DFT results

crystal, symmetry, case, method, remark, result, experiment
AlTcGe, I4mm, -, r²SCAN, -, technetium 4d occupation number per atom 6.4; VBM-referenced center of mass of the occupied Tc 4d partial DOS -2.29 eV; aluminum 3p occupation number per atom 2.1; VBM-referenced center of mass of the occupied Al 3p partial DOS -4.44 eV; germanium 4s occupation number per atom 1.3; VBM-referenced center of mass of the occupied Ge 4s partial DOS -9.08 eV, -
MnNi5Zn4, P4/mmm, -, r²SCAN, -, Re(ε) at 633 nm -6.7; ε_2 at 633 nm 15, -
(0001)-oriented Mo2Ni6Sb2O17 surface, R32, -, "HSE06, as a correction to r2SCAN+U+rVV10", -, surface ionization energy I from DFT-HSE06 9.49 eV; HSE06 electron affinity of the most stable surface 5.54 eV, -
MgNb2O6 (magnesium niobate), Pbcn, -, PBEsol, -, volume per atom 11.3 Å³ per atom, volume = 11.31 Å³/atom (diffraction)
InRh2Y4Ge4, C2/m, -, r²SCAN, -, Y-4d N(E_F) per eV per Y atom 0.65; Rh-4d N(E_F) per eV per Rh atom 0.76; In-5s N(E_F) per eV per In atom 0.019; In-5p N(E_F) per eV per In atom 0.30; Ge-4s N(E_F) per eV per Ge atom 0.020; Ge-4p N(E_F) per eV per Ge atom 0.30, -
Bi6MgO20As4, P-1, -, r2SCAN shifted to the HSE06 gap+SOC, -, "n (λ = 589 nm, E at 23° to b) 2.13; RI at 589 nm (vibration direction 57° from a) 2.17; index of refraction at 589 nm for light polarized 33° from the c-axis 2.18", -
NiPS, Pbcn, -, r2SCAN+rVV10, -, electron band mass 1.40 m₀, -
MnHfSb2O8, Cmmm, at 300 K, r2SCAN+U, -, third-order force as a percentage of the second-order force for classical thermal displacements 14; four-phonon percentage of the total scattering rate of heat-carrying phonons 4; coherence contribution to lattice thermal conductivity in percent 2, -
Al3Sc5Ca, P63/mcm, -, r²SCAN, -, Ca-site V_zz 0.72 ×10²¹ V/m²; η_Q(Ca) 0.00; Ca NQCC (absolute value) 0.711 MHz; highest pure quadrupole resonance frequency of calcium 0.152 MHz; Al-site V_zz 0.97 ×10²¹ V/m²; η_Q(Al) 0.76, -
BaZnSn2S6, C2/c, -, r2SCAN+rVV10, -, Ba-site V_zz 6.71 ×10²¹ V/m²; η_Q(Ba) 0.03; Ba NQCC (absolute value) 38.3 MHz; highest pure quadrupole resonance frequency of barium 19.1 MHz; Zn-site V_zz -7.60 ×10²¹ V/m²; η_Q(Zn) 0.72, -
MoCoSr2O6, C2/m, -, r2SCAN+U and HSE06, -, frequency of the highest polar LO mode 764 cm-1, -
Y6AsTe5, C2/m, -, r2SCAN+rVV10, -, minimum Y–As interatomic distance 2.80 Å; minimum Y–Te interatomic distance 3.06 Å, -
(0001)-oriented AuNb2TaC2S surface, P-6m2, -, r²SCAN, "on the Au side of (0001), next to Au", r2SCAN activation energy for dissociation of adsorbed H2O 1.65 eV; r2SCAN activation energy for H2O dissociation from the gas phase 1.38 eV; dissociative chemisorption energy of H2O with fragments on neighbouring sites at the r²SCAN level 0.90 eV; E_TS for H2O dissociation in r2SCAN 1.38 eV, -
(01-12)-oriented Ga2Co5Sm2 surface, R-3m, "terminated by Ga over 2 Co and, on the other side, terminated by Sm over 2 Co", r²SCAN, -, surface energy γ̄ (mean of top and bottom surfaces) 1.53 J m⁻²; directionally averaged mean tensile surface stress f 1.6 N/m, -
C12H8CdI2N2, C2/c, -, r2SCAN+rVV10 shifted to the HSE06 gap, -, "direct absorption onset at α = 1 μm⁻¹ 3.21 eV; calculated onset energy in excess of the band gap E_g 0.17 eV; direct absorption onset at α = 10 μm⁻¹ 3.83 eV; linear absorption coefficient (direct transitions, 589 nm) 0.00 per μm; ideal PCE at 0.5 μm absorber thickness (direct transitions only) 2.9 %", -
Nb2Tl5Cl12, C2/m, -, r2SCAN+rVV10, -, volume per atom 28.4 Å³ per atom, -
HgAg2Cs3Cl9, P-3m1, -, HSE06, -, calculated bandgap 0.00 eV, -
Ag9Ti, C2/m, -, r²SCAN, -, magnetization M 0.00 Bohr magnetons per atom, -
KAgCO3 (potassium silver carbonate), Ibca, for T = 300 K, r²SCAN, -, wavenumber below which vibrational modes carry 50% of the heat current 38 cm-1, -
RhRuYbGe2, I-4m2, -, r²SCAN, -, magnetization M 0.04 Bohr magnetons per atom, -
Y (0001) on Sc2O3 (110), -, -, r2SCAN+rVV10, this method failed a lab check: a work of adhesion's change between two substrates, work of interfacial separation per unit area 1.73 J m⁻²; interfacial work of adhesion (bounded above by 2γ of the metal) 1.73 J m⁻²; Young–Dupré contact angle 64 °, -
bcc uranium metal, -, -, PET-OMat-S (machine-learned potential), -, volume per atom 20.2 Å³ per atom, volume = 22.22 Å³/atom (diffraction)
V2OF8, P2/c, -, HSE06, -, formation enthalpy -2.76 eV/atom, -
Zn2Ir3Fe, Cmmm, -, r²SCAN, -, Fe-3d N(E_F) per eV per Fe atom 0.22; Ir-5d N(E_F) per eV per Ir atom 0.38; Zn-3d N(E_F) per eV per Zn atom 0.017, -